{"formula": "Pd3Al7", "sg": "Im-3m, cubic", "xc": "r²SCAN", "density of states at the Fermi level [per eV per atom]": 0.25}
{"formula": "Y2GeO4(CO3)", "sg": "P-1", "case": "at 300 K", "xc": "r²SCAN", "lattice thermal conductivity along the a axis [W m⁻¹ K⁻¹]": 3.9, "κL along b [W m⁻¹ K⁻¹]": 3.3, "c-axis lattice thermal conductivity [W m⁻¹ K⁻¹]": 3.3}
{"formula": "Ca3La2Rh2", "sg": "C2/m, monoclinic", "xc": "r²SCAN", "electric field gradient Vzz at La [×10²¹ V/m²]": -5.26, "La quadrupolar asymmetry parameter ηQ": 0.69, "La NQCC (absolute value) [MHz]": 26.2, "highest NQR transition frequency for La [MHz]": 5.33, "electric field gradient Vzz at Rh [×10²¹ V/m²]": -11.4, "Rh quadrupolar asymmetry parameter ηQ": 0.35}
{"formula": "Ba2PaSe2S2", "sg": "I4/mmm, tetragonal", "xc": "r²SCAN+rVV10", "theoretical Eg^dir [eV]": 0.21, "theoretical fundamental gap including spin–orbit effects [eV]": 0.00}
{"formula": "TiMnCoSi", "sg": "F-43m, cubic", "xc": "r²SCAN", "average self-force constant of Ti [N/m]": 251, "average self-force constant of Mn [N/m]": 266, "average self-force constant of Co [N/m]": 217, "average self-force constant of Si [N/m]": 189}
{"formula": "Hf6TiN7", "sg": "I4/mmm, tetragonal", "case": "zirconium substitutional on hafnium (Zr_Hf) (site 1 of 3), 16.7% Zr doping", "xc": "r²SCAN", "unit-cell parameter a [Å]": 3.183, "avg. dopant–NN distance (6 neighbors) [Å]": 2.256, "relative change in volume per atom [%]": 0.599}
{"formula": "elemental manganese", "sg": "Fm-3m, cubic", "xc": "LAK", "V/N [Å3/atom]": 10.8, "measured": "Mn (I-43m): volume = 12.21 Å³/atom (298 K, diffraction)"}
{"formula": "C6H8N4O4", "sg": "Cc, monoclinic", "xc": "r²SCAN+rVV10", "ΔHf [eV atom⁻¹]": -0.24}
{"formula": "Ba2Ag2TeSe2", "sg": "C2/m", "xc": "r²SCAN+rVV10", "K/G": 2.42, "longitudinal wave speed cL [km s⁻¹]": 3.27, "sound velocity vT (shear mode) [km s⁻¹]": 1.69, "mean acoustic wave velocity [km s⁻¹]": 1.89, "T_Debye [K]": 178, "minimum lattice contribution to the thermal conductivity [W m⁻¹ K⁻¹]": 0.37}
{"formula": "Ca3AlO", "sg": "Pm-3m, cubic", "xc": "r²SCAN", "shear modulus G [GPa]": 32.2, "E-modulus [GPa]": 80.9, "Poisson's coefficient ν": 0.25, "D_calc [g/cc]": 2.42, "bulk modulus [GPa]": 55.0, "universal anisotropic index": 1.6}
{"formula": "(110) Bi(TeO3)I surface", "sg": "P21/c, monoclinic", "case": "O termination above O (out of TeO2), Te, TeO (out of TeO2) and O", "xc": "r²SCAN+rVV10", "surface energy per unit area [J/m^2]": 0.42}
{"formula": "NiAuF5", "sg": "C2/c, monoclinic", "xc": "r²SCAN+U", "AFM–PM transition temperature TN [K]": 13, "mean-field transition temperature TMF [K]": 20, "Weiss temperature [K]": -20, "total magnon bandwidth W_mag [meV]": 5.1, "spin-wave velocity along the fastest direction [km s⁻¹]": 2.9, "slowest magnon speed [km s⁻¹]": 1.2}